DFT results

FrSbP₂O₈ (space group P-3) / DFT (r2SCAN) / Sb 5s electron count per atom (filled states): 0.7 / band center ε_5s − E_VBM of occupied Sb states: -10.14 eV / Sb 5p electron count per atom (filled states): 1.1 / band center ε_5p − E_VBM of occupied Sb states: -6.88 eV / P 3p electron count per atom (filled states): 1.1 / band center ε_3p − E_VBM of occupied P states: -5.08 eV
Ni₂UB₂C (space group I4/mmm) / DFT (r2SCAN) (remark: metallic, and in good metals electrons carry most of the heat) / B/G ratio: 2.23 / longitudinal wave speed c_L: 5.62 km s⁻¹ / transverse wave speed c_T: 2.97 km s⁻¹ / average sound speed v_avg: 3.33 km s⁻¹ / Debye characteristic temperature: 448 K / minimum lattice thermal conductivity: 1.3 W/(m·K)
Tl3AsSe3 (space group R3m) / DFT (LDA) / V/N: 26.5 Å³ per atom; vs experiment: volume = 28.50 Å³/atom (diffraction)
Nb12O29(SeO4) (space group C2) / hybrid DFT (HSE06) / calculated bandgap: 3.47 eV